Calculated properties

[LMBJ] Ag2CdSnTe3Se (space group Cm, no. 8): m_h* (harmonic average over directions) = 0.241 m_0
[PBEsol] Li3Lu2ScPt3Sn3 (space group Imm2) (remark: doubtful): m_h* (harmonic average over directions) = 0.282 m_0
[EV93] RbTaP2O8 (space group C2/m), +1.5% uniaxial strain along [001], other dimensions held (remark: doubtful): m_h* (harmonic average over directions) = 3.906 m_0
[PBEsol] MgHg2ZnTe4 (space group Pmm2, no. 25): m_h* (harmonic average over directions) = 0.083 m_0, arithmetic mean of the Voigt and Reuss shear moduli = 15.08 GPa, E_Hill = 40.41 GPa, ν_VRH = 0.340, v_L (polycrystal) = 3.118 km s⁻¹
[r2SCAN+rVV10] Al2GaB2P5 (space group Cm, no. 8): m_h* (harmonic average over directions) = 0.325 m_0, enthalpy of mixing ΔH_mix from the Imm2 end members Al3B2P5 and Ga3B2P5 = -1.301 meV/atom
[LDA] Cs2Rb2Mg4Sb3As (space group I4mm): m_h* (harmonic average over directions) = 0.479 m_0
[BEEF-vdW] GaSBr (space group Pmn2_1, no. 31) (remark: doubtful): m_h* (harmonic average over directions) = 1.435 m_0
[r2SCAN+D3(BJ)] 2H-CuAlO2, +0.8% strain applied along the [11-20] axis (remark: doubtful): m_h* (harmonic average over directions) = 8.976 m_0 [experimental value: unstrained CuAlO2 (delafossite 3R, R-3m): hole mass = 0.9 m_e (single crystal, in the basal plane, 300 K, ARPES)]
[r2SCAN] GaAl2B2As5 (space group R3m, no. 160): m_h* (harmonic average over directions) = 0.225 m_0
[TASK] CO2 (space group Pa-3, no. 205), P = 3 GPa (remark: doubtful): m_h* (harmonic average over directions) = 4.128 m_0
[MS-B86bl] SbAsO4 (space group I4_1md, no. 109): m_h* (harmonic average over directions) = 0.889 m_0
[PBEsol] Zn5SeTe4 (space group Imm2, no. 44): m_h* (harmonic average over directions) = 0.196 m_0, arithmetic mean of the Voigt and Reuss shear moduli = 24.92 GPa, E_Hill = 64.56 GPa, ν_VRH = 0.295, v_L (polycrystal) = 3.883 km s⁻¹
[r2SCAN+rVV10] C9Fe3O9Te2 (space group P-1), at 1.5 GPa (remark: doubtful): m_h* (harmonic average over directions) = 5.059 m_0
[AM05] Li2BaGeSTeSe2 (space group Cm): m_h* (harmonic average over directions) = 0.699 m_0
[r2SCAN] ScInN2 (space group R-3m, no. 166): m_h* (harmonic average over directions) = 0.422 m_0
[WC] KScC2O6 (space group R-3, no. 148), in the KTlC2O6 lattice (remark: doubtful): m_h* (harmonic average over directions) = 3.210 m_0
[vdW-DF-C09] Ca2MgS3 (space group P-3m1): m_h* (harmonic average over directions) = 0.500 m_0